Calculated properties

r2SCAN meta-GGA gives orthorhombic Ta5 W3 (Cmmm, No. 65) a hull distance of 20 meV atom⁻¹, an atomization energy per atom of 8.03 eV atom⁻¹, a Fermi-level density of states of 0.89 per eV per atom, a γ<sub>bare</sub> of 16.88 mJ/(mol K²), a density of 17.7 g/cm3 and a ΔE<sub>f</sub> with SOC of -0.063 eV atom⁻¹.

r2SCAN meta-GGA predicts that orthorhombic B2 Co1 La1 Ru2 (Cmmm, No. 65) has a hull distance of 99 meV atom⁻¹, an atomization energy per atom of 6.00 eV atom⁻¹, a Fermi-level density of states of 0.56 per eV per atom, a γ<sub>bare</sub> of 7.86 mJ/(mol K²) and a density of 9.07 g/cm3.

PBEsol+DMFT predicts that hexagonal P1 V1 Zr1 (P-62m, No. 189) (lattice parameters set to ZrMoP values) has an electronic specific-heat coefficient γ of 14.763 mJ/(mol K²).

PBEsol+DMFT predicts that LuRh2Ni (P4/mmm) has an electronic specific-heat coefficient γ of 14.652 mJ/(mol K²).

r2SCAN meta-GGA predicts that orthorhombic Ag2 Cr2 Mg1 O8 (Amm2, No. 38) has a constant-volume heat capacity (Cv, 50 K) of 74 J/(mol K), a constant-volume heat capacity (Cv, 100 K) of 134 J/(mol K), a constant-volume heat capacity (Cv, 200 K) of 205 J/(mol K), a constant-volume heat capacity (Cv, 298 K) of 244 J/(mol K), a constant-volume heat capacity (Cv, 600 K) of 295 J/(mol K) and a constant-volume heat capacity (Cv, 1000 K) of 313 J/(mol K).

a learned potential, harmonic, on a structure that the potential relaxed and DFT didn't predicts that Ba2SrAs2 (P21/c) has a first phononic band gap edge ratio from a machine-learned interatomic potential (upper/lower, 1 when there is no gap) of 1, a MLIP zero-point energy E<sub>ZPE</sub> of 18.9 meV atom⁻¹ and a MLIP vibrational entropy S<sub>vib</sub> at 298 K of 230.5 J/(mol K).

PBEsol+DMFT predicts that tetragonal Ca1 Co2 P2 (I4/mmm, No. 139) has an electronic specific-heat coefficient γ of 20.735 mJ/(mol K²).

r2SCAN meta-GGA predicts that cubic Co3 H4 Mn1 (Pm-3m, No. 221) has a hull distance of 50 meV atom⁻¹, an atomization energy per atom of 3.35 eV atom⁻¹, a Fermi-level density of states of 0.24 per eV per atom, a γ<sub>bare</sub> of 4.56 mJ/(mol K²) and a density of 7.54 g/cm3.

r2SCAN meta-GGA predicts that orthorhombic Ir1 Pt1 W2 (Pmm2, No. 25) has a hull distance of 0.0 meV atom⁻¹, an atomization energy per atom of 7.47 eV atom⁻¹, a Fermi-level density of states of 0.44 per eV per atom, a γ<sub>bare</sub> of 4.20 mJ/(mol K²), a density of 20.85 g/cm3 and a ΔE<sub>f</sub> with SOC of -0.272 eV atom⁻¹.

r2SCAN+U+rVV10 gives trigonal Br9 Mn2 Na1 Tl3 (P-3m1, No. 164) a hull distance of 79 meV atom⁻¹, a Fermi-level density of states of 0.12 per eV per atom, a γ<sub>bare</sub> of 4.3 mJ/(mol K²), a density of 5.49 g/cm3 and a ΔE<sub>f</sub> with SOC of -1.036 eV atom⁻¹.

r2SCAN meta-GGA predicts that VW6Mo5 (Immm) has a hull distance of 7 meV atom⁻¹, an atomization energy per atom of 6.76 eV atom⁻¹, a Fermi-level density of states of 0.44 per eV per atom, a γ<sub>bare</sub> of 12.5 mJ/(mol K²), a density of 14.53 g/cm3 and a ΔE<sub>f</sub> with SOC of -0.032 eV atom⁻¹.

PBEsol+DMFT predicts that HfIrCoIn (F-43m) has an electronic specific-heat coefficient γ of 22.660 mJ/(mol K²).

r2SCAN+rVV10 predicts that tetragonal Ge1 P1 Sr1 (P4/nmm, No. 129) has a hull distance of 99 meV atom⁻¹, an atomization energy per atom of 3.96 eV atom⁻¹, a Fermi-level density of states of 0.30 per eV per atom, a γ<sub>bare</sub> of 2.13 mJ/(mol K²) and a density of 4.08 g/cm3.

DFT (PBEsol) gives MoIr (P4/mmm) a lowest zone-center optical phonon frequency (negative if imaginary) of 143.9 1/cm, an average linear CTE at room temperature of 6.393 ppm/K, a basal-plane linear expansion coefficient α<sub>⊥</sub> at room temperature of 5.888 ppm/K, a CTE ∥ c at room temperature of 7.404 ppm/K, a Grüneisen constant γ at room temperature of 2.393 and a heat capacity C<sub>p</sub> at room temperature of 48.82 J/(mol K).

r2SCAN meta-GGA predicts that monoclinic Al3 Zn4 (C2/m, No. 12) has a hull distance of 82 meV atom⁻¹, an atomization energy per atom of 2.30 eV atom⁻¹, a Fermi-level density of states of 0.30 per eV per atom, a γ<sub>bare</sub> of 4.90 mJ/(mol K²) and a density of 5.13 g/cm3.

PBEsol+DMFT gives orthorhombic Fe1 Ni1 Ti4 (Cmmm, No. 65) an electronic specific-heat coefficient γ of 19.488 mJ/(mol K²).

r2SCAN meta-GGA gives monoclinic O1 Si14 Sr13 (C2/m, No. 12) a hull distance of 6 meV atom⁻¹, an atomization energy per atom of 3.97 eV atom⁻¹, a Fermi-level density of states of 0.35 per eV per atom, a γ<sub>bare</sub> of 23.0 mJ/(mol K²) and a density of 3.50 g/cm3.

r2SCAN+U predicts that Ni2MnRhO6 (R3) has a hull distance of 87 meV atom⁻¹, a Fermi-level density of states of 0.42 per eV per atom, a γ<sub>bare</sub> of 9.8 mJ/(mol K²) and a density of 6.31 g/cm3.

r2SCAN meta-GGA gives monoclinic Be1 La2 N1 Si1 (P2<sub>1</sub>/m, No. 11) a hull distance of 0.0 meV atom⁻¹, an atomization energy per atom of 5.25 eV atom⁻¹, a Fermi-level density of states of 0.54 per eV per atom, a γ<sub>bare</sub> of 6.30 mJ/(mol K²) and a density of 5.37 g/cm3.

r2SCAN meta-GGA gives Ti6Ge5 (Ibam) a constant-volume heat capacity (Cv, 50 K) of 51 J/(mol K), a constant-volume heat capacity (Cv, 100 K) of 145 J/(mol K), a constant-volume heat capacity (Cv, 200 K) of 227 J/(mol K), a constant-volume heat capacity (Cv, 298 K) of 251 J/(mol K), a constant-volume heat capacity (Cv, 600 K) of 268 J/(mol K) and a constant-volume heat capacity (Cv, 1000 K) of 272 J/(mol K).

r2SCAN+rVV10 gives Cs2CePa2Se6 (C2/m) a hull distance of 39 meV atom⁻¹, an atomization energy per atom of 5.00 eV atom⁻¹, a Fermi-level density of states of 0.38 per eV per atom, a γ<sub>bare</sub> of 9.9 mJ/(mol K²), a density of 5.53 g/cm3 and a ΔE<sub>f</sub> with SOC of -1.735 eV atom⁻¹.

r2SCAN meta-GGA gives tetragonal Cu1 Ge2 Zr1 (P4/nmm, No. 129) a hull distance of 0.0 meV atom⁻¹, an atomization energy per atom of 4.84 eV atom⁻¹, a Fermi-level density of states of 0.40 per eV per atom, a γ<sub>bare</sub> of 3.80 mJ/(mol K²) and a density of 7.55 g/cm3.

r2SCAN+rVV10 predicts that trigonal Co1 Ga2 Se4 (P-3m1, No. 164) has a hull distance of 31 meV atom⁻¹, an atomization energy per atom of 3.68 eV atom⁻¹, a Fermi-level density of states of 0.17 per eV per atom, a γ<sub>bare</sub> of 2.73 mJ/(mol K²) and a density of 5.52 g/cm3.

r2SCAN+rVV10 gives melt-quenched amorphous SiCaAlO<sub>x</sub>N<sub>y</sub> (Si:Ca:Al = 65:24:11, O:N = 63:37) (remark: a learned potential made the glass) a S<sub>vib</sub>(300 K) of 1.68 k_B per atom and a vibrational zero-point energy of 96.5 meV atom⁻¹.

r2SCAN meta-GGA predicts that CaCo4Si6 (I-42m) has a hull distance of 92 meV atom⁻¹, an atomization energy per atom of 4.84 eV atom⁻¹, a Fermi-level density of states of 0.30 per eV per atom, a γ<sub>bare</sub> of 7.7 mJ/(mol K²) and a density of 4.95 g/cm3.

r2SCAN meta-GGA gives orthorhombic In3 La2 Mg2 (Cmcm, No. 63) a hull distance of 9 meV atom⁻¹, an atomization energy per atom of 3.19 eV atom⁻¹, a Fermi-level density of states of 0.34 per eV per atom, a γ<sub>bare</sub> of 5.60 mJ/(mol K²) and a density of 5.66 g/cm3.

r2SCAN meta-GGA predicts that orthorhombic Sc1 Zn2 Zr2 (Cmcm, No. 63) has a hull distance of 29 meV atom⁻¹, an atomization energy per atom of 3.93 eV atom⁻¹, a Fermi-level density of states of 0.66 per eV per atom, a γ<sub>bare</sub> of 7.80 mJ/(mol K²) and a density of 6.12 g/cm3.

PBEsol+DMFT predicts that cubic Al1 Mo1 Ti1 W1 (F-43m, No. 216) has an electronic specific-heat coefficient γ of 11.576 mJ/(mol K²).

PBEsol+DMFT gives trigonal Al4 Fe3 Mn2 (P-3m1, No. 164) an electronic specific-heat coefficient γ of 99.27 mJ/(mol K²).

PBEsol+DMFT gives hexagonal FeGe (P6/mmm) an electronic specific-heat coefficient γ of 53.14 mJ/(mol K²). In experiments on FeGe (P213), the Sommerfeld coefficient is 10.6 mJ/(mol K²) (at low temperatures, from the heat capacity, on single crystals).

r2SCAN+rVV10 predicts that K(NH3)2NH2 (C2221) has a constant-volume heat capacity (Cv, 50 K) of 32 J/(mol K), a constant-volume heat capacity (Cv, 100 K) of 77 J/(mol K), a constant-volume heat capacity (Cv, 200 K) of 124 J/(mol K), a constant-volume heat capacity (Cv, 298 K) of 148 J/(mol K), a constant-volume heat capacity (Cv, 600 K) of 188 J/(mol K) and a constant-volume heat capacity (Cv, 1000 K) of 223 J/(mol K).

r2SCAN+U+rVV10 predicts that rhombohedral Br8 Co2 K3 (R-3m, No. 166) has a hull distance of 85 meV atom⁻¹, a Fermi-level density of states of 0.57 per eV per atom, a γ<sub>bare</sub> of 17.3 mJ/(mol K²) and a density of 3.49 g/cm3.